DFT results

rhombohedral CoFe5(PO4)6 (R3); r²SCAN+U; calculated minimum direct band gap 1.71 eV
hexagonal Ca3SbN (P63/mmc); HSE06; calculated minimum direct band gap 1.51 eV; calculated Eg (with SOC) 1.20 eV; calculated lowest direct energy gap with spin–orbit effects 1.45 eV
cubic K2Te (Fm-3m); HSE06+D3; calculated minimum direct band gap 3.22 eV
orthorhombic LiNdGeO4 (Pbcn); HSE06 (remark: 4f levels left out); calculated minimum direct band gap 6.10 eV
orthorhombic Ag2SeO4 (Fddd); HSE06; calculated minimum direct band gap 2.07 eV
NaLiPu2Br8 (P2/m); HSE06; calculated minimum direct band gap 3.44 eV
triclinic AcInSn2Br8 (P-1); r²SCAN+rVV10; calculated minimum direct band gap 2.78 eV; calculated Eg (with SOC) 2.39 eV
cubic Ca6TiO8 (Fm-3m); HSE06; calculated minimum direct band gap 5.21 eV
lead barysilite (Pb3Si2O7); HSE06; calculated minimum direct band gap 3.71 eV; calculated Eg (with SOC) 3.66 eV; calculated lowest direct energy gap with spin–orbit effects 3.66 eV
tetragonal BaSrBr2F2 (P4mm); HSE06; calculated minimum direct band gap 6.09 eV; calculated Eg (with SOC) 5.90 eV; calculated lowest direct energy gap with spin–orbit effects 5.90 eV
orthorhombic Fr4I3Cl (Cmmm); HSE06; calculated minimum direct band gap 4.50 eV; calculated Eg (with SOC) 4.19 eV; calculated lowest direct energy gap with spin–orbit effects 4.19 eV
triclinic C4H11NO6P2 (P-1); HSE06; calculated minimum direct band gap 7.65 eV; calculated Eg (with SOC) 7.56 eV
hexagonal Gd(SH)3 (P63/m); HSE06; calculated minimum direct band gap 3.00 eV
monoclinic Tl2TbYS4 (P2/m); HSE06 (remark: 4f levels left out); calculated minimum direct band gap 2.36 eV; calculated Eg (with SOC) 1.94 eV; calculated lowest direct energy gap with spin–orbit effects 2.34 eV
triclinic C11H15NO7S2V (P-1); HSE06; calculated minimum direct band gap 3.61 eV
orthorhombic BaLaCuTe2Se (Cmcm); HSE06; calculated minimum direct band gap 1.83 eV; calculated Eg (with SOC) 1.22 eV; calculated lowest direct energy gap with spin–orbit effects 1.70 eV
MgScON (P4/mmm); HSE06; calculated minimum direct band gap 2.01 eV; calculated Eg (with SOC) 1.99 eV
RhTeCl (C2/m); GW (G₀W₀@r²SCAN); calculated minimum direct band gap 1.53 eV; quasiparticle renormalization factor Z at the VBM 0.72; Z(CBM) 0.74; calculated Eg (with SOC) 1.45 eV; calculated lowest direct energy gap with spin–orbit effects 1.51 eV [lab value: band gap = 0.7 eV (295 K, transmission EELS excitation onset)]
rhombohedral Mg2Al2O5 (R-3m); r2SCAN; calculated minimum direct band gap 2.88 eV
triclinic BaCrSn2F8 (P-1); HSE06; calculated minimum direct band gap 3.55 eV; calculated Eg (with SOC) 3.54 eV
triclinic C16H15NO8 (P-1); HSE06; calculated minimum direct band gap 3.25 eV; calculated Eg (with SOC) 3.15 eV
triclinic Ba3Al3N5 (P-1); HSE06; calculated minimum direct band gap 2.93 eV; calculated Eg (with SOC) 2.79 eV
BaAgSeF (P4/nmm); HSE06; calculated minimum direct band gap 2.27 eV; calculated Eg (with SOC) 2.16 eV
orthorhombic Rb2BaPuO5 (Immm); HSE06; calculated minimum direct band gap 2.79 eV
orthorhombic Li3Ni2F7 (Cmc21); HSE06; calculated minimum direct band gap 6.36 eV
tetragonal Ba2S3 (I41md); HSEsol; calculated minimum direct band gap 2.53 eV; calculated Eg (with SOC) 2.52 eV; crystal density 4.43 g/cm^3; decomposition energy (negative if stable) 44 meV per atom [lab value: density = 4.13 g/cm³ (single crystal, X-ray density, X-ray diffraction)]
monoclinic NH4B3O5 (C2/c); HSE06; calculated minimum direct band gap 7.68 eV; calculated Eg (with SOC) 7.68 eV
monoclinic CsTlI4 (P21/c); HSE06; calculated minimum direct band gap 1.98 eV
tetragonal DyCuOSe (P4/nmm); HSE06 (remark: 4f levels left out); calculated minimum direct band gap 2.40 eV
GdNpO5 (C2/c); HSE06; calculated minimum direct band gap 3.02 eV; calculated Eg (with SOC) 2.67 eV
Tl5YF8 (I-4); HSE06; calculated minimum direct band gap 3.97 eV; calculated Eg (with SOC) 3.78 eV; calculated lowest direct energy gap with spin–orbit effects 3.80 eV
Cs2SrCaF6 (P4/mmm); HSE06; calculated minimum direct band gap 8.67 eV; calculated Eg (with SOC) 8.63 eV